HSE06 hybrid DFT gives monoclinic VZnBiO5 (P2_1/c) a calculated direct band gap of 4.38 eV, a crystal density of 5.91 g cm⁻³ and an energy relative to competing phases of 9 meV atom⁻¹.
rVV10 gives zircon dysprosium orthovanadate (remark: 4f levels left out) a calculated direct band gap of 2.79 eV. In the lab, DyVO4 (I41/amd) shows an optical gap of 3.72 eV (roughly, at an unstated temperature, by diffuse reflectance, on a polycrystal).
G0W0 from PBE predicts that cubic potassium fluoride (KF) (Fm-3m) (at the r²SCAN equilibrium geometry) has a calculated direct band gap of 10.37 eV. In the lab, KF (Fm-3m) shows a band gap of 10.9 eV.
r2SCAN+U gives rhombohedral Fe2BiYO6 (R3) a calculated direct band gap of 2.46 eV and a bandgap calculated with spin–orbit coupling (SOC) of 2.27 eV.
HSE06 hybrid DFT gives gamma-lithium iodate a calculated direct band gap of 5.32 eV, a bandgap calculated with spin–orbit coupling (SOC) of 5.23 eV and a calculated direct gap Eg,dir with spin-orbit coupling included of 5.23 eV. Experiment gives LiIO3 (P63) a band gap of 4.0 eV (298 K).
HSE06 hybrid DFT predicts that trigonal Mg2SnCN4 (P-3m1) has a calculated direct band gap of 3.97 eV.
HSE06 hybrid DFT predicts that monoclinic NbGaBa2N4 (C2/c) has a calculated direct band gap of 2.71 eV, a bandgap calculated with spin–orbit coupling (SOC) of 2.56 eV, a crystal density of 4.89 g cm⁻³ and an energy relative to competing phases of 195 meV atom⁻¹.
HSE06 hybrid DFT gives hexagonal tungsten dinitride (WN2) (P6_422) a calculated direct band gap of 1.80 eV, a bandgap calculated with spin–orbit coupling (SOC) of 1.60 eV and a calculated direct gap Eg,dir with spin-orbit coupling included of 1.71 eV.
HSE06 hybrid DFT gives orthorhombic Ba3SbP (Cmmm) a calculated direct band gap of 0.34 eV, a bandgap calculated with spin–orbit coupling (SOC) of 0.26 eV and a calculated direct gap Eg,dir with spin-orbit coupling included of 0.26 eV.
HSE06 hybrid DFT gives NaRaBO3 (C2/m) a calculated direct band gap of 5.24 eV, a bandgap calculated with spin–orbit coupling (SOC) of 5.23 eV and a calculated direct gap Eg,dir with spin-orbit coupling included of 5.25 eV.
HSE06 hybrid DFT predicts that orthorhombic BaKAsO4 (Pnma) has a calculated direct band gap of 6.03 eV and a bandgap calculated with spin–orbit coupling (SOC) of 6.03 eV.
HSE06 hybrid DFT predicts that tetragonal VFeTl2F6 (I4/mmm) has a calculated direct band gap of 2.37 eV and a bandgap calculated with spin–orbit coupling (SOC) of 2.18 eV.
r2SCAN+U gives HfTi3O5 (P-1) a calculated direct band gap of 0.97 eV.
HSE06 hybrid DFT gives orthorhombic (H3O)Cl·5H2O (Pbcm) a calculated direct band gap of 6.83 eV and a bandgap calculated with spin–orbit coupling (SOC) of 6.77 eV.
HSE06 hybrid DFT gives trigonal C6H15BrN3NaO3 (P31c) a calculated direct band gap of 5.93 eV and a bandgap calculated with spin–orbit coupling (SOC) of 5.83 eV.
HSE06 hybrid DFT gives tetragonal BaSe2S (P-42_1m) a calculated direct band gap of 2.02 eV.
r2SCAN+U gives monoclinic TiNaCs2F6 (C2/m) a calculated direct band gap of 1.95 eV.
HSE06 hybrid DFT predicts that orthorhombic BaLiCs2Br5 (Cmc2_1) has a calculated direct band gap of 5.49 eV, a bandgap calculated with spin–orbit coupling (SOC) of 5.30 eV and a calculated direct gap Eg,dir with spin-orbit coupling included of 5.34 eV.
HSE06 hybrid DFT predicts that rhombohedral Ti4AlS8 (R-3m) has a calculated direct band gap of 0.37 eV.
G0W0 from r2SCAN, plus r2SCAN's shift by spin-orbit coupling gives 2H-tungsten(IV) selenide (lattice parameters and atomic positions from r2SCAN+rVV10) a calculated direct band gap of 1.71 eV. In the lab, it shows a smallest direct gap of 1.62 eV (spectroscopic ellipsometry).
vdW-DF-cx gives CsCl-type ammonium chloride (P-43m) a calculated direct band gap of 5.21 eV.
HSE06 hybrid DFT gives tetragonal CrZnNaO4 (I-4) a calculated direct band gap of 2.59 eV.
GW (G0W0 from r2SCAN) gives hexagonal CaMg2S3O12 (P6_3/m) a calculated direct band gap of 9.86 eV, a Z factor at the valence band edge of 0.82 and a quasiparticle weight at the conduction band minimum of 0.88.
HSE06 hybrid DFT predicts that tetragonal ScCs2F5 (P4/mmm) has a calculated direct band gap of 8.41 eV and a bandgap calculated with spin–orbit coupling (SOC) of 8.30 eV.